Calculated properties

ScAg2Ga2 (R-3m, #166) by r2SCAN → minimum Ag–Ga interatomic distance 2.65 Å, minimum Sc–Ga interatomic distance 2.84 Å
YOI on CdPSe3 by HSE06 with r2SCAN's spin-orbit shift → computed energy gap of CdPSe3 2.37 eV, computed energy gap of YOI 4.44 eV
natisite-type Li2VSiO5 by r2SCAN+U → volume per atom 9.9 Å^3/atom; vs experiment: volume 9.98 Å³/atom (293 K, diffraction)
Fe3TiSb2(PO4)6 (P1, #1) by r2SCAN+U → hull distance 52 meV per atom, mass per unit volume 3.59 g/cm3, formation enthalpy with spin-orbit coupling -2.257 eV atom⁻¹